When Co3Ca5Si4O16 (space group P-1, #2) is calculated with r2SCAN+U shifted to the HSE06 gap, the long-wavelength index of refraction is 1.71, the ion-clamped dielectric constant is 2.92, the refractive index at 589 nm is 1.73, the long-wavelength birefringence is 0.021, the birefringence at 589 nm is 0.023 and the Abbe value is 54. We ran r2SCAN shifted to the HSE06 gap on ZnEuIO6 (space group P312, #149) and found that its long-wavelength index of refraction is 2.01, its ion-clamped dielectric constant is 4.05, its refractive index at 589 nm is 2.19, its long-wavelength birefringence is 0.075, its birefringence at 589 nm is 0.144 and its Abbe value is 3.6. We ran r2SCAN shifted to the HSE06 gap on CeLi2Se2S (space group Cmmm, #65) and found that its long-wavelength index of refraction is 2.59, its ion-clamped dielectric constant is 6.71, its refractive index at 589 nm is 3.13, its long-wavelength birefringence is 0.163, its birefringence at 589 nm is 1.140 and its energy at which direct absorption first reaches 1 per micrometre is 1.75 eV. We ran r2SCAN+U shifted to the HSE06 gap on CuNiS2O8 (space group P21/c, #14) and found that its long-wavelength index of refraction is 1.73, its ion-clamped dielectric constant is 2.99, its refractive index at 589 nm is 1.76, its long-wavelength birefringence is 0.082, its birefringence at 589 nm is 0.102 and its Abbe value is 32. When CeCa2LiTe4 (space group P2/m, #10) is calculated with r2SCAN+rVV10 shifted to the HSE06 gap, the long-wavelength index of refraction is 2.51, the ion-clamped dielectric constant is 6.28, the refractive index at 589 nm is 2.73, the long-wavelength birefringence is 0.073, the birefringence at 589 nm is 0.095 and the energy at which direct absorption first reaches 1 per micrometre is 2.53 eV. When AlKGeO4 (space group P63, #173) is calculated with r2SCAN shifted to the HSE06 gap, the long-wavelength index of refraction is 1.56, the ion-clamped dielectric constant is 2.44, the refractive index at 589 nm is 1.58, the long-wavelength birefringence is 0.015, the birefringence at 589 nm is 0.016 and the Abbe value is 61. When KNaTeO3·3H2O (space group P31c) is calculated with r2SCAN shifted to the HSE06 gap, the long-wavelength index of refraction is 1.65, the ion-clamped dielectric constant is 2.73, the refractive index at 589 nm is 1.68, the long-wavelength birefringence is 0.071, the birefringence at 589 nm is 0.079 and the Abbe value is 39. When Mn2VO4 (space group P1) is calculated with r2SCAN+U shifted to the HSE06 gap, the long-wavelength index of refraction is 2.55, the ion-clamped dielectric constant is 6.53, the refractive index at 589 nm is 2.06, the long-wavelength birefringence is 0.234, the birefringence at 589 nm is 0.207 and the energy at which direct absorption first reaches 1 per micrometre is 1.27 eV. When MgBiF5 (space group C2/c, #15) is calculated with r2SCAN shifted to the HSE06 gap + spin-orbit coupling, the long-wavelength index of refraction is 1.60, the ion-clamped dielectric constant is 2.56, the refractive index at 589 nm is 1.62, the long-wavelength birefringence is 0.008, the birefringence at 589 nm is 0.009 and the Abbe value is 37. When PuCu2Ag3O6 (space group C2/m, #12) is calculated with r2SCAN shifted to the HSE06 gap, the long-wavelength index of refraction is 2.48, the ion-clamped dielectric constant is 6.16, the refractive index at 589 nm is 2.73, the long-wavelength birefringence is 0.368, the birefringence at 589 nm is 0.529 and the energy at which direct absorption first reaches 1 per micrometre is 2.32 eV. We ran r2SCAN+rVV10 shifted to the HSE06 gap on C14H22CoN4O10 (space group P-1, #2) and found that its long-wavelength index of refraction is 1.63, its ion-clamped dielectric constant is 2.64, its refractive index at 589 nm is 1.64, its long-wavelength birefringence is 0.220, its birefringence at 589 nm is 0.233 and its Abbe value is 50. When Na5CuO2S (space group P4/mmm) is calculated with r2SCAN shifted to the HSE06 gap, the long-wavelength index of refraction is 1.74, the ion-clamped dielectric constant is 3.03, the refractive index at 589 nm is 1.80, the long-wavelength birefringence is 0.010, the birefringence at 589 nm is 0.004 and the Abbe value is 18. When VKS2 (space group C2/c, #15) is calculated with r2SCAN+rVV10 shifted to the HSE06 gap, the long-wavelength index of refraction is 2.37, the ion-clamped dielectric constant is 5.60, the refractive index at 589 nm is 3.08, the long-wavelength birefringence is 0.822, the birefringence at 589 nm is 1.731 and the energy at which direct absorption first reaches 1 per micrometre is 1.96 eV. We ran r2SCAN+rVV10 shifted to the HSE06 gap on C15H22O2 (space group P21, #4) and found that its long-wavelength index of refraction is 1.64, its ion-clamped dielectric constant is 2.68, its refractive index at 589 nm is 1.66, its long-wavelength birefringence is 0.103, its birefringence at 589 nm is 0.112 and its Abbe value is 42. We ran r2SCAN+rVV10 shifted to the HSE06 gap on C3H16N6O2S3 (space group C2/c, #15) and found that its long-wavelength index of refraction is 1.77, its ion-clamped dielectric constant is 3.14, its refractive index at 589 nm is 1.81, its long-wavelength birefringence is 0.058, its birefringence at 589 nm is 0.060 and its Abbe value is 28. When GdEu2SbO6 (space group I4/m, #87) is calculated with r2SCAN shifted to the HSE06 gap, the long-wavelength index of refraction is 2.01, the ion-clamped dielectric constant is 4.04, the refractive index at 589 nm is 2.09, the long-wavelength birefringence is 0.036, the birefringence at 589 nm is 0.039 and the energy at which direct absorption first reaches 1 per micrometre is 2.74 eV. We ran r2SCAN+U+rVV10 shifted to the HSE06 gap on TlCrBr4 (space group C2/c) and found that its long-wavelength index of refraction is 2.15, its ion-clamped dielectric constant is 4.64, its refractive index at 589 nm is 2.32, its long-wavelength birefringence is 0.042, its birefringence at 589 nm is 0.059 and its energy at which direct absorption first reaches 1 per micrometre is 2.44 eV. When Np2N2Se (space group P-3m1, #164) is calculated with r2SCAN shifted to the HSE06 gap, the long-wavelength index of refraction is 3.27, the ion-clamped dielectric constant is 10.7, the refractive index at 589 nm is 4.90, the long-wavelength birefringence is 0.321, the birefringence at 589 nm is 1.893 and the energy at which direct absorption first reaches 1 per micrometre is 1.98 eV. We ran r2SCAN shifted to the HSE06 gap on CrBaIO6 (space group P312, #149) and found that its long-wavelength index of refraction is 1.86, its ion-clamped dielectric constant is 3.47, its refractive index at 589 nm is 1.90, its long-wavelength birefringence is 0.096, its birefringence at 589 nm is 0.116 and its Abbe value is 32. When K2FeP2O7 (space group P-421m) is calculated with r2SCAN+U shifted to the HSE06 gap, the long-wavelength index of refraction is 1.57, the ion-clamped dielectric constant is 2.45, the refractive index at 589 nm is 1.58, the long-wavelength birefringence is 0.011, the birefringence at 589 nm is 0.011 and the Abbe value is 62. When RbSb(SO4)2 (space group R32) is calculated with r2SCAN shifted to the HSE06 gap + spin-orbit coupling, the long-wavelength index of refraction is 1.75, the ion-clamped dielectric constant is 3.07, the refractive index at 589 nm is 1.79, the long-wavelength birefringence is 0.029, the birefringence at 589 nm is 0.027 and the Abbe value is 29. When NiMg2O3 (space group Immm, #71) is calculated with r2SCAN+U shifted to the HSE06 gap, the long-wavelength index of refraction is 1.83, the ion-clamped dielectric constant is 3.35, the refractive index at 589 nm is 1.86, the long-wavelength birefringence is 0.046, the birefringence at 589 nm is 0.056 and the Abbe value is 43. We ran r2SCAN+rVV10 shifted to the HSE06 gap on C8H17N3O4S2 (space group P21, #4) and found that its long-wavelength index of refraction is 1.63, its ion-clamped dielectric constant is 2.65, its refractive index at 589 nm is 1.64, its long-wavelength birefringence is 0.063, its birefringence at 589 nm is 0.068 and its Abbe value is 53. We ran r2SCAN shifted to the HSE06 gap on NbCa3N3 (space group Cmcm, #63) and found that its long-wavelength index of refraction is 3.11, its ion-clamped dielectric constant is 9.64, its long-wavelength birefringence is 1.616, its birefringence at 589 nm is 1.493 and its energy at which direct absorption first reaches 1 per micrometre is 1.20 eV. When Ca2K2PoO6 (space group C2/m, #12) is calculated with r2SCAN shifted to the HSE06 gap, the long-wavelength index of refraction is 1.79, the ion-clamped dielectric constant is 3.21, the refractive index at 589 nm is 1.84, the long-wavelength birefringence is 0.084, the birefringence at 589 nm is 0.098 and the Abbe value is 20. When SnS (stannous sulfide) (space group Fddd, #70) is calculated with r2SCAN+rVV10 shifted to the HSE06 gap, the long-wavelength index of refraction is 3.83, the ion-clamped dielectric constant is 14.7, the refractive index at 589 nm is 4.49, the long-wavelength birefringence is 0.383, the birefringence at 589 nm is 1.141 and the energy at which direct absorption first reaches 1 per micrometre is 1.03 eV. Measurements on SnS (Pnma) find an electronic permittivity of 19 (single crystal, along b, 300 K, oscillator fit to polarised far-infrared reflectivity). Measurements on SnS (orthorhombic) find a refractive index of 3.6 (single crystal, infrared, extrapolated to zero wavelength, excluding lattice and free-carrier parts, infrared reflection). We ran r2SCAN shifted to the HSE06 gap + spin-orbit coupling on WMo3Se8 (space group P-6m2) and found that its long-wavelength index of refraction is 3.57, its ion-clamped dielectric constant is 12.7, its refractive index at 589 nm is 4.35, its long-wavelength birefringence is 0.744, its birefringence at 589 nm is 1.389 and its energy at which direct absorption first reaches 1 per micrometre is 1.70 eV. When Na3Dy2SbTe6 (space group C2/m) is calculated with r2SCAN+rVV10 shifted to the HSE06 gap, the long-wavelength index of refraction is 2.96, the ion-clamped dielectric constant is 8.75, the refractive index at 589 nm is 3.58, the long-wavelength birefringence is 0.266, the birefringence at 589 nm is 0.584 and the energy at which direct absorption first reaches 1 per micrometre is 2.41 eV. When TaCeLaN4 (space group Cmcm, #63) is calculated with r2SCAN shifted to the HSE06 gap, the long-wavelength index of refraction is 3.34, the ion-clamped dielectric constant is 11.2, the refractive index at 589 nm is 3.74, the long-wavelength birefringence is 0.125, the birefringence at 589 nm is 0.718 and the energy at which direct absorption first reaches 1 per micrometre is 1.20 eV.